Simulation summary

Within HSE06 hybrid DFT, Sc$_2$NiIn (P4/mmm, no. 123) (remark: without LO-TO splitting) is found to have a highest optical phonon frequency at Γ of 247 cm-1.
SnPbGe$_2$ (P3m1, no. 156) was studied in r2SCAN meta-GGA (remark: without LO-TO splitting), where its highest optical phonon frequency at Γ equals 221 cm-1.
Within MACE-MPA-0 (machine-learned potential), Sb$_3$AlN$_2$As$_2$ (P3m1, no. 156) (remark: without LO-TO splitting) is found to have a highest optical phonon frequency at Γ of 622 cm-1.
Ag$_2$CrO$_2$ (P-3m1, no. 164) was studied in HSE06 hybrid DFT (remark: without LO-TO splitting), where its highest optical phonon frequency at Γ equals 598 cm-1.
WGe$_5$C$_6$ (C222, no. 21) was studied in DFT (PBEsol) (remark: without LO-TO splitting), where its highest optical phonon frequency at Γ equals 761 cm-1.
TaTi5C3 (R3) was studied in PET-MAD-S 1.6 (machine-learned potential) (remark: without LO-TO splitting), where its highest optical phonon frequency at Γ equals 700 cm-1.
AlSn$_3$Cu$_2$ (Fmm2, no. 42) (-3.6% uniaxial strain parallel to [010]) was studied in DFT (PBEsol) (remark: without LO-TO splitting), where its highest optical phonon frequency at Γ equals 208 cm-1.
Within r²SCAN+U, Hf$_2$MoO$_6$ (P-1, no. 2) (remark: without LO-TO splitting) is found to have a highest optical phonon frequency at Γ of 783 cm-1.
FeGa2Si (P63/mmc) (-3.6% biaxial strain in the (0001) plane, other dimensions held) was studied in HISS (remark: without LO-TO splitting), where its highest optical phonon frequency at Γ equals 481 cm-1.
Within MACE-MPA-0+D3(BJ) (machine-learned potential), ordered In$_{0.2}$Ga$_{0.8}$As$_{0.4}$Sb$_{0.6}$ (Imm2, no. 44) (+2% isotropic strain within the (001) plane) (remark: without LO-TO splitting) is found to have a highest optical phonon frequency at Γ of 233 cm-1.
Ag$_2$HgSnS$_3$Se (Cm, no. 8) was studied in r2SCAN meta-GGA (remark: without LO-TO splitting), where its highest optical phonon frequency at Γ equals 330 cm-1.
BaZnF$_4$ (Cmc2$_1$, no. 36) was studied in r²SCAN+rVV10 (remark: without LO-TO splitting), where its highest optical phonon frequency at Γ equals 496 cm-1.
BiNO$_2$F$_6$ (Cmmm, no. 65) (under 3 GPa pressure) was studied in PBEsol+D3(BJ) (remark: without LO-TO splitting), where its highest optical phonon frequency at Γ equals 2355 cm-1.
ordered In$_{0.5}$Ga$_{0.5}$P$_{0.5}$Sb$_{0.5}$ (R3m, no. 160) was studied in SevenNet-0 (machine-learned potential) (remark: without LO-TO splitting), where its highest optical phonon frequency at Γ equals 314 cm-1.
Within r²SCAN+rVV10, BaCu$_2$Te$_2$ (Pnma, no. 62) (remark: without LO-TO splitting) is found to have a highest optical phonon frequency at Γ of 172 cm-1.
Within SevenNet-0 (machine-learned potential), La$_6$GeSb$_2$ (Amm2, no. 38) (remark: doubtful; without LO-TO splitting) is found to have a highest optical phonon frequency at Γ of 146 cm-1.
Ba$_3$PtO$_5$ (P4/mbm, no. 127) was studied in r2SCAN meta-GGA (remark: has imaginary modes; without LO-TO splitting), where its highest optical phonon frequency at Γ equals 666 cm-1.
Ca$_2$MgS$_3$ (Cc, no. 9) was studied in MACE-MPA-0 (machine-learned potential) (remark: without LO-TO splitting), where its highest optical phonon frequency at Γ equals 292 cm-1.
Within PET-OMat-S (machine-learned potential), ordered Cd$_{0.6}$Zn$_{0.4}$Se$_{0.4}$Te$_{0.6}$ (Imm2, no. 44) (+1% isotropic strain within the (010) plane) (remark: without LO-TO splitting) is found to have a highest optical phonon frequency at Γ of 186 cm-1.
hexagonal diamond Si (+1.5% isotropic strain within the (0001) plane) was studied in r2SCAN meta-GGA (remark: without LO-TO splitting), where its highest optical phonon frequency at Γ equals 507 cm-1. In the lab, unstrained Si (4-layer polytype, P63/mmc) shows a highest zone-centre phonon of 516 cm⁻¹ (powder, Raman at room temperature).
TlAlBr$_4$ (P2/c, no. 13) was studied in r²SCAN+rVV10 (remark: without LO-TO splitting), where its highest optical phonon frequency at Γ equals 416 cm-1.
Within DFT (PBEsol), HInS$_2$ (R3m, no. 160) (remark: without LO-TO splitting) is found to have a highest optical phonon frequency at Γ of 1804 cm-1.
CsCl-type CuZr (ε = +4.5% along [111], all other strain components zero) was studied in DFT (PBEsol) (remark: without LO-TO splitting), where its highest optical phonon frequency at Γ equals 155 cm-1.
Within SevenNet-l3i5 (machine-learned potential), Sr$_2$PtH$_4$ (I4/mmm, no. 139) (+1% isotropic strain within the (001) plane) (remark: without LO-TO splitting) is found to have a highest optical phonon frequency at Γ of 2059 cm-1.
Within r2SCAN meta-GGA, Na3HgF6 (R3) (at 8 GPa) (remark: without LO-TO splitting) is found to have a highest optical phonon frequency at Γ of 458 cm-1.
In$_2$Ga$_5$P$_7$ (R3m, no. 160) was studied in DFT (PBEsol) (remark: without LO-TO splitting), where its highest optical phonon frequency at Γ equals 381 cm-1.
Within r2SCAN meta-GGA, Ga$_2$Al$_3$O$_8$ (C2/m, no. 12) (remark: without LO-TO splitting) is found to have a highest optical phonon frequency at Γ of 785 cm-1.
C15 TaCr$_2$ (ε = +2% along [111], all other strain components zero) was studied in PET-OMAD-S (machine-learned potential) (remark: without LO-TO splitting), where its highest optical phonon frequency at Γ equals 358 cm-1.
Within r2SCAN meta-GGA, CuCdF$_4$ (I4/mcm, no. 140) (remark: without LO-TO splitting) is found to have a highest optical phonon frequency at Γ of 504 cm-1.
Within r2SCAN meta-GGA, Zr$_2$Sb (I4/mmm, no. 139) (remark: without LO-TO splitting) is found to have a highest optical phonon frequency at Γ of 263 cm-1.
Within r2SCAN meta-GGA, BPSe$_4$ (I-4, no. 82) (remark: without LO-TO splitting) is found to have a highest optical phonon frequency at Γ of 593 cm-1.
Within DFT (PBEsol), ordered Zn$_{0.5}$Mg$_{0.5}$Se$_{0.25}$Te$_{0.75}$ (R3m, no. 160) (+2% uniaxial strain parallel to [11-20]) (remark: without LO-TO splitting) is found to have a highest optical phonon frequency at Γ of 286 cm-1.